First-principles data

When AuGaNi2 (space group Cmmm) is calculated with HSE06 hybrid DFT, the lowest optical phonon at the zone centre (negative if imaginary) is 42.45 cm⁻¹.
When Nb3Ta4 (space group I4/mmm) is calculated with GGA-PBEsol, the lowest optical phonon at the zone centre (negative if imaginary) is 44.12 cm⁻¹.
When alpha-cristobalite GeO2 is calculated with r2SCAN meta-GGA, the lowest optical phonon at the zone centre (negative if imaginary) is 71.53 cm⁻¹, the mean electronic relative permittivity is 2.777, the long-wavelength refractive index (mean over directions) is 1.666 and the birefringence (extraordinary less ordinary index) is -0.005. As measured, GeO2 (P42/mnm) has an electronic permittivity of 4.1 (in the basal plane). As measured, GeO2 (hexagonal, P3121) has a size of the birefringence of 0.04. As measured, GeO2 (quartz, P3121) has a refractive index of 1.735.
We ran SG4 on CsCl-type CoGa (ε_[001] = +2%, uniaxial) and found that its lowest optical phonon at the zone centre (negative if imaginary) is 244.0 cm⁻¹.
When CaMg2Te3 (space group Immm) is calculated with MACE-MPA-0 (machine-learned potential), the lowest optical phonon at the zone centre (negative if imaginary) is 29.07 cm⁻¹.
We ran rVV10 on AsS3Zn (space group C2/m) (at the lattice parameters of ZnPS3) and found that its lowest optical phonon at the zone centre (negative if imaginary) is 36.97 cm⁻¹.
When Al4CuIr (space group P4/mcc) is calculated with HSE06 hybrid DFT, the lowest optical phonon at the zone centre (negative if imaginary) is 63.16 cm⁻¹.
When Ge5Sn3 (space group Cm) (biaxial ε∥ = +2%, (001) plane) is calculated with MACE-MPA-0 (machine-learned potential), the lowest optical phonon at the zone centre (negative if imaginary) is 46.57 cm⁻¹.
When Ca2O4Pd (space group Cmmm) is calculated with r2SCAN meta-GGA, the lowest optical phonon at the zone centre (negative if imaginary) is 131.9 cm⁻¹, the mean electronic relative permittivity is 4.598 and the long-wavelength refractive index (mean over directions) is 2.144.
When SrNiSnN (space group P4/nmm) is calculated with SevenNet-0 (machine-learned potential), the lowest optical phonon at the zone centre (negative if imaginary) is 51.70 cm⁻¹.
When AlGa3P4 (space group P3m1) (sheared by +3.6% between the [0001] and [1-100] axes) is calculated with r2SCAN meta-GGA, the lowest optical phonon at the zone centre (negative if imaginary) is 66.61 cm⁻¹.
We ran SOGGA on AlCuPdRh (space group F-43m) (6 GPa) and found that its lowest optical phonon at the zone centre (negative if imaginary) is 194.2 cm⁻¹.
When Hg3MgS4 (space group P-43m) is calculated with PET-OMAD-S (machine-learned potential), the lowest optical phonon at the zone centre (negative if imaginary) is 20.00 cm⁻¹, the mean lattice thermal conductivity at 300 K is 0.753 W/(m K) and the mean lattice thermal conductivity at 300 K with a single isotope of each element is 0.753 W/(m K).
When BaZnOSe (space group P63mc) (on the lattice of BaZnOS) is calculated with GGA-PBEsol, the lowest optical phonon at the zone centre (negative if imaginary) is 55.45 cm⁻¹, the mean electronic relative permittivity is 5.681, the long-wavelength refractive index (mean over directions) is 2.384 and the birefringence (extraordinary less ordinary index) is -0.284.
When B2N3Sb (space group P6_3/m) is calculated with rVV10, the lowest optical phonon at the zone centre (negative if imaginary) is -277.7 cm⁻¹.
We ran GGA-PBEsol on HfZrAl (space group P63/mmc) and found that its lowest optical phonon at the zone centre (negative if imaginary) is 74.40 cm⁻¹, its resistivity from phonons at 300 K (in the basal plane) is 59.44 μΩ cm, its resistivity from phonons at 300 K (along c) is 35.20 μΩ cm, its electron-phonon coupling constant λ is 0.677 and its electrons' mean free path at 300 K is 2.526 nm.
When CGe3 (space group P-4m2) is calculated with PET-OMat-S (machine-learned potential), the lowest optical phonon at the zone centre (negative if imaginary) is 112.5 cm⁻¹.
We ran GGA-PBEsol on In2Ga2AlSb5 (space group I-4m2) and found that its lowest optical phonon at the zone centre (negative if imaginary) is 35.29 cm⁻¹.
When Ta3W4Mo (space group Pmm2) is calculated with PET-OMAD-S (machine-learned potential), the lowest optical phonon at the zone centre (negative if imaginary) is 102.2 cm⁻¹.
We ran HISS on Be2Si (space group Fm-3m) and found that its lowest optical phonon at the zone centre (negative if imaginary) is 383.3 cm⁻¹.
We ran EAM (force field) on TiAg2 (space group P4/nmm) and found that its lowest optical phonon at the zone centre (negative if imaginary) is 58.58 cm⁻¹.
When MgCuPdAu (space group Pmmm) is calculated with PET-OMAD-S (machine-learned potential), the lowest optical phonon at the zone centre (negative if imaginary) is 116.2 cm⁻¹.
When Al3NbRhRu3 (space group Amm2) is calculated with GGA-PBEsol, the lowest optical phonon at the zone centre (negative if imaginary) is 153.5 cm⁻¹, the electron-phonon coupling constant λ is 0.176 and the electrons' mean free path at 300 K is 14.63 nm.
When BrF6Rb (space group R-3m) is calculated with r2SCAN meta-GGA, the lowest optical phonon at the zone centre (negative if imaginary) is -39.48 cm⁻¹, the mean electronic relative permittivity is 2.341, the long-wavelength refractive index (mean over directions) is 1.530 and the birefringence (extraordinary less ordinary index) is 0.032.
We ran PET-MAD-S 1.6 (machine-learned potential) on As2Ga3InN2 (space group R3m) and found that its lowest optical phonon at the zone centre (negative if imaginary) is 41.16 cm⁻¹.
When Al4BiNP2 (space group P-4m2) (at the lattice parameters of Al4NP2Sb) is calculated with HSE06 hybrid DFT, the lowest optical phonon at the zone centre (negative if imaginary) is 46.11 cm⁻¹.
We ran r2SCAN meta-GGA on Ag2CdI4 (space group I-42m) and found that its lowest optical phonon at the zone centre (negative if imaginary) is 29.81 cm⁻¹, its mean electronic relative permittivity is 4.304, its long-wavelength refractive index (mean over directions) is 2.075 and its birefringence (extraordinary less ordinary index) is 0.012.
We ran MACE-MPA-0 (machine-learned potential) on C2LiO2 (space group C2/m) and found that its lowest optical phonon at the zone centre (negative if imaginary) is 70.88 cm⁻¹.
We ran HSE06 hybrid DFT on RbCu3OSe (space group P3m1) and found that its lowest optical phonon at the zone centre (negative if imaginary) is 46.22 cm⁻¹.
We ran GGA-PBEsol on Cl4CuIn3 (space group I-42m) and found that its lowest optical phonon at the zone centre (negative if imaginary) is -48.79 cm⁻¹, its mean electronic relative permittivity is 4.504 and its long-wavelength refractive index (mean over directions) is 2.122.
When L12 Pd3Sn (space group Pm-3m) (+2% biaxial strain in the (110) plane) is calculated with MACE-MPA-0 (machine-learned potential), the lowest optical phonon at the zone centre (negative if imaginary) is 90.10 cm⁻¹.
When AsBGaP (space group R3m) (biaxial ε∥ = +2.4%, (0001) plane) is calculated with r2SCAN meta-GGA, the lowest optical phonon at the zone centre (negative if imaginary) is 112.8 cm⁻¹.